Simulation summary

## amorphous LaAlO3, Fe on Al's site, mean over sites
r²SCAN results
remark: the same calculation in HSE06 failed its lab check; a learned potential made the glass
(1+/0) donor level above the valence band: 0.70 eV
(0/1-) acceptor level above the valence band: 2.66 eV
(1-/2-) double acceptor level above the valence band: 3.76 eV

## rhombohedral Rb<sub>3</sub>Dy<sub>3</sub>TeS<sub>8</sub> [R-3m]
r2SCAN+rVV10 results
average Bader charge of Rb: 0.81 e
average Bader charge of Dy: 1.96 e
average Bader charge of Te: 1.29 e
average Bader charge of S: -1.20 e

## BaMo2O4(PO4)2 [P21/c]
r²SCAN results
Fröhlich α (electrons): 10.8
average ħω_LO: 55 meV

## trigonal CsYCr<sub>2</sub>O<sub>8</sub> [P-3m1]
HSE results
calculated band gap: 4.0 eV

## TaNb2Mo5 [I4/mmm], -1.5% biaxial strain in the (001) plane
MS0 results
volume: 16 A^3/atom

## Ti(SeO3)2 [P21/c]
r2SCAN with the gap of HSE06, with independent particles results
optical constant k of the film at 633 nm: 0.00
n (film, λ = 633 nm): 2.09

## monoclinic ordered Hf<sub>2.5</sub>Zr<sub>0.5</sub>C<sub>2</sub> [C2/m]
r²SCAN results
closest Hf–C contact distance: 2.24 Å
closest Zr–C contact distance: 2.35 Å

## GdRuGe [Pnma]
r²SCAN results
Gd-site V<sub>zz</sub>: 6.85 ×10²¹ V/m²
electric field gradient asymmetry η at the gadolinium nucleus: 0.54
Gd quadrupolar coupling constant C<sub>Q</sub> (absolute value): 210 MHz
position of the highest-frequency peak in the gadolinium NQR spectrum: 110 MHz
Ru-site V<sub>zz</sub>: 6.72 ×10²¹ V/m²
electric field gradient asymmetry η at the ruthenium nucleus: 0.25

## amorphous Si73Ba21Y6 oxynitride with 60% N
r2SCAN+rVV10 results
remark: a learned potential made the glass; this method failed its lab check; its conductivities tend to be low
Allen-Feldman thermal conductivity at 300 K: 0.721 W/m-K
thermal diffusivity at 300 K: 0.388 mm²/s

## monoclinic K<sub>19</sub>BaO(CN<sub>2</sub>)<sub>8</sub>F<sub>3</sub> [C2]
HSE results
calculated energy gap including spin-orbit interaction: 4.53 eV

## cubic Nb<sub>3</sub>Cr<sub>3</sub>N [Fd-3m]
GGA-PBEsol results
shear modulus of elasticity: 111 GPa
Young modulus: 291 GPa

## CaFe2O4-type SrIn<sub>2</sub>O<sub>4</sub>, r2SCAN-optimized structure
PBE0 results
calculated band gap: 4.2 eV
lab value: band gap 3.6 eV (tunnel structure)

## Nb3B4 [Immm]
r²SCAN results
plasma frequency along the a axis: 6.3 eV
plasma frequency along the b axis: 5.7 eV
Drude plasma energy ħω_p in the c direction: 5.5 eV

## monoclinic La<sub>4</sub>AuAsS<sub>2</sub> [P2/m]
r2SCAN+rVV10 results
free-carrier plasma energy without interband screening: 2.32 eV
lowest principal unscreened plasma frequency: 2.02 eV
energy of the lowest-lying plasmon: 11.80 eV
opaque-surface solar absorptance α<sub>sol</sub>: 58 %
T<sub>lum</sub> (film thickness 10 nm): 66 %
spectral extent of optical hyperbolicity: 0.00 eV

## hexagonal FeGe [P6/mmm]
r2SCAN-L results
volume: 14 A^3/atom
lab value: FeGe (P213): volume 12.89 Å³/atom (diffraction)

## YSiTe3 [P-31m], electrons
r2SCAN+SOC results
remark: The undoped crystal's own electrons and holes change the coefficient by 10 μV/K or more up to 10¹⁸ per cm³ at 900 K, and the second set's often at heavier doping and lower temperature too. Those values hang on the gap, and on giving electrons and holes the same relaxation time. r2SCAN usually makes a gap too narrow. HSE06 gives these bands a gap of 1.21 eV
900 K Seebeck coefficient when doped to 1e+18 carriers per cubic centimeter: -442 μV/K
900 K Seebeck coefficient when doped to 1e+19 carriers per cubic centimeter: -450 μV/K
900 K Seebeck coefficient when doped to 1e+20 carriers per cubic centimeter: -260 μV/K
900 K Seebeck coefficient when doped to 1e+21 carriers per cubic centimeter: -88 μV/K

## tetragonal BaPtAuAsSb [P4/nmm]
WC results
remark: doubtful: it includes the strain energy of another functional's geometry
formation energy from the elements: -0.7 eV atom⁻¹

## trigonal MgRhAsO<sub>6</sub> [P-31c]
r²SCAN results
Mg-site V<sub>zz</sub>: -0.23 ×10²¹ V/m²
electric field gradient asymmetry η at the magnesium nucleus: 0.00
Mg quadrupolar coupling constant C<sub>Q</sub> (absolute value): 1.09 MHz
position of the highest-frequency peak in the magnesium NQR spectrum: 0.327 MHz
Rh-site V<sub>zz</sub>: 1.69 ×10²¹ V/m²
electric field gradient asymmetry η at the rhodium nucleus: 0.00

## Li3LaY2Te6 [C2/m]
r2SCAN+rVV10 results
La-site V<sub>zz</sub>: 0.97 ×10²¹ V/m²
electric field gradient asymmetry η at the lanthanum nucleus: 0.48
La quadrupolar coupling constant C<sub>Q</sub> (absolute value): 4.83 MHz
position of the highest-frequency peak in the lanthanum NQR spectrum: 1.01 MHz
Y-site V<sub>zz</sub>: -0.41 ×10²¹ V/m²
electric field gradient asymmetry η at the yttrium nucleus: 0.40

## cubic NaIn<sub>2</sub>GaF<sub>6</sub> [Fm-3m]
HSE results
calculated direct band gap: 4.08 eV
calculated energy gap including spin-orbit interaction: 4.06 eV

## β-HgS [F-43m]
WC results
volume: 25 A^3/atom
lab value: volume 25.05 Å³/atom (diffraction)

## MnGeI4 [C2/m], (100) surface
r2SCAN+rVV10 results
valence band maximum below the vacuum level: 5.9 eV

## orthorhombic SrLa<sub>3</sub>MgAlO<sub>8</sub> [Amm2]
r²SCAN results
remark: signs depend on the cell's orientation
piezoelectric coefficient d<sub>15</sub>: 1.5 pC/N
piezoelectric coefficient d<sub>24</sub>: 5.1 pC/N
piezoelectric coefficient d<sub>31</sub>: 0.1 pC/N
piezoelectric coefficient d<sub>32</sub>: 2.5 pC/N
piezoelectric coefficient d<sub>33</sub>: -1.5 pC/N

## BaCu(SeO3)2 [C2/c]
r²SCAN results
ω<sub>max</sub>: 842 cm⁻¹
average phonon frequency ⟨ω⟩: 332 cm⁻¹
first-moment Debye temperature: 637 K
largest phonon band gap: 87 cm⁻¹
vibrational energy at 0 K: 61.8 meV/atom
constant-volume specific heat capacity at 298 K: 0.427 J/g·K

## tetragonal AlVAsO<sub>6</sub> [P4<sub>2</sub>nm], 300 K
r2SCAN+U results
lattice thermal conductivity along the a axis within a single 100 nm grain: 13 W/m-K
κ<sub>L</sub> ∥ b (within one 100 nm grain): 13 W/m-K
κ<sub>L</sub> ∥ c (within one 100 nm grain): 14 W/m-K

## tetragonal CaMnIrGe<sub>2</sub> (1 0 1) [I-4m2], top layer Mn, then Ge and, on the other side, top layer Ca, then Ir
r²SCAN results
mean specific surface energy: 1.28 J/m^2
mean tensile surface stress averaged over in-plane directions: 0.5 N/m

## FeIr7 [Fm-3m], at 10 GPa
HSE results
remark: not the ground state
lowest optical-branch frequency at the BZ center (negative for an imaginary mode): 104.9 cm⁻¹

## ZnBeGe2N4 [I-4], Li on Zn's site
r2SCAN with HSE06 band edges results
remark: further charges may be stable
ZPL of the conduction-band-to-defect transition (initial charge state 0): 3.20 eV
relaxation energy E<sub>rel</sub> (electron capture, initial charge 0): 0.56 eV
mean energy of the phonons coupled to electron capture by a center of charge 0: 69 meV
HR factor S, lower limit (e⁻ capture, charge state 0): 8.1
classical energy barrier to non-radiative electron capture by the defect in charge state 0: 3.10 eV
PL band maximum ħω_max for radiative capture of a CBM electron in charge state 0: 2.64 eV

## L12 VCo<sub>3</sub>, substitutional Mn on the vanadium site, substitution level 1/8
MVS results
remark: doubtful
density of states N(E) averaged over approximately E<sub>F</sub> ± 0.4 eV: 0.864 states/eV per atom
spin polarization around the Fermi energy: -84.61 %
M<sub>tot</sub> per cell: 21.95 μ_B
highest spin magnetic moment among all atomic sites: 3.583 μ_B

## triclinic Ag<sub>2</sub>InAsS<sub>4</sub> [P1]
r²SCAN results
average Bader charge of Ag: 0.47 e
average Bader charge of In: 1.37 e
average Bader charge of As: 0.89 e
average Bader charge of S: -0.80 e

## monoclinic C<sub>8</sub>H<sub>12</sub>N<sub>2</sub>O<sub>8</sub>Zn [P2<sub>1</sub>/c]
r2SCAN+rVV10 results
calculated direct band gap: 1.96 eV

## tetragonal Ti<sub>2</sub>Ag [I4/mmm]
r²SCAN results
average phonon frequency of the Ti atoms: 217 cm⁻¹
average phonon frequency of the Ag atoms: 104 cm⁻¹